Simulation summary

Compound	Space group	System	Functional	Remark	Result	experimental value
strontium metaborate	Pbcn, No. 60	-	r2SCAN	-	B quadrupolar coupling magnitude 2.50 MHz; B NQR frequency ν_NQR (highest line) 1.31 MHz	-
SrRuFeO6	P-31c	-4.5% biaxial strain in the (0001) plane	HSE06	-	a 4.769 angstrom; unit-cell parameter c 11.33 angstrom; theoretical density 5.069 g/cm3; average nearest-neighbor distance 1.899 angstrom; smallest first-neighbour distance of ruthenium 1.905 angstrom; largest Ru–ligand distance in the first coordination shell 1.905 angstrom	-
D022 tantalum trialuminide	-	-1.5% biaxial strain in the (100) plane	PET-OMat-S (machine-learned potential)	-	E_strain 5.474 meV atom⁻¹; average in-plane stress (tensile positive) -3.840 GPa	-
CuBrCl	Cmc21	-	r²SCAN+rVV10	-	average electron effective mass 8.60 m0	-
HgIn4Se3	Pmn2_1, No. 31	-	r²SCAN+rVV10	elastically unstable	theoretical density 5.78 g/cm3	-
KNa4Cu3F12	Im-3	-	r2SCAN	-	cell volume per atom 13 Å3/atom	-
InNbB2O6	Pmn2_1, No. 31	-	r2SCAN	-	calculated Eg 2.7 eV	-
magnesium telluride	F-43m, No. 216	-3.6% uniaxial strain along [001], other dimensions held	DSH	-	calculated smallest valence-to-conduction band gap at the same k-point 3.817 eV	unstrained MgTe (F-43m): band gap 3.6 eV